First-principles data

formula  space group  system  method  remark  result  expt.
HfTi2GeO8(001) surface  Immm  thickness t = 9.8 Å  HISS  -  calculated band gap 3.86 eV  -
In5Ga2Bi2  Cmce  -  r²SCAN+rVV10  -  unscreened plasma energy of free electrons 5.05 eV; least unscreened plasma energy over polarisations 4.64 eV; lowest plasmon 12.07 eV; plasmonic quality −ε1/ε2 at 633 nm 1.1; sunlight absorbed by an opaque piece 18 %; daylight through a 10 nm film 13 %  -
KLi2Ag3O6  C2/m  -  r2SCAN meta-GGA  -  volume 13.3 Å³ per atom  -
Pd5InAs  P4/mmm  -  r2SCAN meta-GGA  -  elastic constant (C11) 218 GPa; elastic constant (C12) 144 GPa; elastic constant (C13) 122 GPa; elastic constant (C33) 233 GPa; elastic constant (C44) 66.1 GPa; elastic constant (C66) 80.4 GPa  -
Na6CoS4  P6_3mc  -  r2SCAN meta-GGA  -  mean field temperature 12 K; Curie Weiss temperature -18 K  -
AgFeV2O7  P-1  at T = 300 K  r²SCAN+U  -  lattice thermal conductivity 1.7 W/(m K); isotopically pure lattice thermal conductivity 1.7 W/(m K); lattice thermal conductivity in 100 nm grains 1.6 W/(m K); lattice thermal diffusivity 0.69 mm²/s; isochoric heat capacity 2.44 MJ/(m³ K); heat capacity weighted anharmonic linewidth percent of frequency 4.4  -
Ca10(PO4)6S  P-3  at 300 K  r2SCAN meta-GGA  -  median free path (heat carriers) 4.7 nm; median speed (heat carriers) 2.7 km/s; median lifetime (heat carriers) 1.4 ps  -
Re6Se7I4  R3c  point defect V_{Re}, site multiplicity 18, Wyckoff letter b, coordinates 0.16, 0.02, 0.57  r²SCAN+rVV10 with HSE06 band edges  further charges may be stable  transition level above valence band (+1/0) 0.50 eV; transition level below conduction band (+1/0) 1.99 eV; transition level above valence band (0/-1) 1.12 eV; transition level below conduction band (0/-1) 1.37 eV; transition level above valence band (-1/-2) 1.91 eV; transition level below conduction band (-1/-2) 0.58 eV  -
ordered Cd2Mn3Te0.5S1.5Se3  Pm  -  DFT (PBEsol)  -  density 4.816 g/cm³; mean distance to the nearest neighbour 2.485 Å; lattice constant a 7.239 Å; lattice constant b 4.166 Å; lattice constant c 17.06 Å; β of the conventional cell 98.10 °  -
CrNiRuGa  F-43m  -  r2SCAN meta-GGA  -  volume 12.7 Å³ per atom  -
KHgSb  P6_3/mmc  -  r²SCAN+rVV10  -  density 5.98 g/cm³; energy above competing phases -52 meV/atom; cohesive energy 1.92 eV/atom; states at Fermi level 0.03 per eV per atom  -
Ta3CSb  Cmcm  -  r2SCAN meta-GGA  -  elastic constant (C11) 265 GPa; elastic constant (C12) 118 GPa; elastic constant (C13) 140 GPa; elastic constant (C22) 193 GPa; elastic constant (C23) 186 GPa; elastic constant (C33) 399 GPa  -
LaBiSc2O6  Pmn21  on the lattice of LaBiIn2O6  r2SCAN meta-GGA  -  mean distance to the nearest neighbour 2.178 Å; mean distance from the Sc site to its 6 nearest neighbours 2.163 Å  -
LiBa4W2N7  P2/c  -  r2SCAN meta-GGA  -  volume 18.6 Å³ per atom  volume = 18.39 Å³/atom (diffraction)
Sr3Ga2As4  C2/c  at 300 K  r²SCAN+rVV10  -  cubic forces at classical thermal displacements percent of harmonic 19; four phonon percent of heat carrying phonons scattering 8; tunnelling percent of conductivity 11  -
Y4IrIn  F-43m  -  r2SCAN meta-GGA  -  shear modulus 31.8 GPa; Young's modulus 82.4 GPa; Poisson ratio 0.30; density 6.87 g/cm³; hydrostatic bulk modulus 67.9 GPa; universal anisotropy index 0.03  -
denningite-type CuMnTe4O10  -  -  r²SCAN+U  -  electron density of states mass 9.5 m_e; effective density of conduction states at 300 K 7.3e+20 per cm³; distance to the next conduction band of its spin 0.00 eV; hole mass 11 m_e; hole density of states mass 11 m_e; effective density of valence states at 300 K 8.8e+20 per cm³  -
Sr2PoBr2  P-3m1  -  r²SCAN+rVV10  -  hole mass (in the ab plane) 0.87 m_e; hole mass (along c) 14 m_e  -
La2Au2Sb  P4/mbm  -  r²SCAN+rVV10  -  field gradient Vzz (La) 4.84 ×10²¹ V/m²; quadrupole coupling size (La) 24.1 MHz; highest NQR line (La) 5.15 MHz; field gradient Vzz (Sb) -27.1 ×10²¹ V/m²; field gradient's asymmetry (Sb) 0.00  -
Rb4NaNi3F12  Im-3m  -  r²SCAN+U  -  states at the Fermi level per eV per atom of its element (Ni 3d) 0.63; states at the Fermi level per eV per atom of its element (F 2p) 0.22  -
SrCaFe3RuSi4  P4/nmm  double counting: fixed, bands: r2scan, kelvin: 600  r²SCAN+DMFT at 600 K with a fixed double counting, paramagnetic  -  paramagnet's gap by DMFT 0.0 eV; mass enhancement by DMFT 1.35; electronic heat capacity coefficient γ by DMFT, per formula unit 18.5 mJ/(mol K²); paramagnet's largest lasting local moment along one axis by DMFT 0.31 μB; largest instantaneous local moment along one axis by DMFT 1.66 μB  -
CrFe3Ni12  P4/mmm  -  r2SCAN meta-GGA  -  site moments (Cr) 2.71 μB  -
ordered BeSe0.5Te0.5(110) surface  I-42d  thickness t = 11.4 Å  HSE06 hybrid DFT  -  surface ionization energy 6.11 eV  -
YRu2AlC  Cmcm  -  r2SCAN meta-GGA  metallic, and in good metals electrons carry most of the heat  bulk over shear modulus 2.86; longitudinal sound speed 5.83 km/s; transverse sound speed 2.84 km/s; mean sound speed 3.20 km/s; Debye temperature 381 K; minimum lattice thermal conductivity 1.0 W/(m K)  -